Simulation summary

Task: estimate the HSE06 result for cubic calcium metasilicate perovskite (No. 221).
Answer: lattice constant a 3.567 Å, density 4.249 g/cm³ and mean distance to the nearest neighbour 1.931 Å
Measurements on CaSiO3 (Pm-3m) find a density of 4.23 g/cm³ (perovskite, 298 K).

Q: What does HSE06 give for a N–vacancy defect pair (N(O)–V(Al)) in theta-alumina (remark: N_O–v_Al(+2) can rearrange into a lower defect; N_O–v_Al can rearrange into a lower defect)?
A: The transition level above valence band (+3/+2) is 1.55 eV, the transition level below conduction band (+3/+2) is 5.02 eV, the transition level above valence band (+2/+1) is 1.78 eV and the transition level below conduction band (+2/+1) is 4.79 eV.

Task: estimate the r²SCAN result for Li₃Y(BO₃)₂ (No. 14) (calculated at 600 K).
Answer: lattice thermal conductivity (a) 2.3 W/(m K), lattice thermal conductivity (b) 1.7 W/(m K) and lattice thermal conductivity (c) 1.9 W/(m K)

Q: What does AM05 give for a Te-for-Sb substitution in ordered AlAs₀.₅Sb₀.₅ (No. 166) (substituted fraction x = 1/13)?
A: The density of states within about 0.4 eV of the Fermi level is 0.363 states/eV per atom.

Task: estimate the r²SCAN result for NaUTiS₄ (No. 74).
Answer: formation energy -1.66 eV per atom

Task: estimate the r²SCAN result for HfV4B2 (Cmmm).
Answer: volume 12.0 Å³ per atom

Q: What does HSE06 give for C in an interstitial position in diamond cubic silicon (remark: shallow levels aren't counted)?
A: The highest stable charge is 1 e and the lowest stable charge is -1 e.

Task: estimate the r²SCAN result for a (100) slab of δ-dinickel silicide (without spin polarization).
Answer: work function 4.83 eV
Experiment gives Ni2Si (Pnma) a work function of 4.94 eV.

Task: estimate the r²SCAN result for CrPd₃ (No. 139).
Answer: mean Bader basin volume (Cr) 10.7 Å³ and mean Bader basin volume (Pd) 16.1 Å³

Q: What does HSE06 with spin–orbit coupling give for conduction electrons in SrMg₂Sb₂ (No. 164)?
A: The Seebeck coefficient at 600 K (doping 1e+18 per cm³) is -595 μV/K, the Seebeck coefficient at 600 K (doping 1e+19 per cm³) is -397 μV/K, the Seebeck coefficient at 600 K (doping 1e+20 per cm³) is -208 μV/K and the Seebeck coefficient at 600 K (doping 1e+21 per cm³) is -62 μV/K.

Task: estimate the PBEsol result for Fr2AgInCl6 (Fm-3m) (remark: doubtful).
Answer: mean electronic relative permittivity 4.102 and long-wavelength refractive index (mean over directions) 2.025

Q: What does r2SCAN+D4 give for tetragonal barium peroxide?
A: The volume is 16.5 Å³ per atom.
Experiment gives BaO2 (I4/mmm) a volume of 16.33 Å³/atom (diffraction).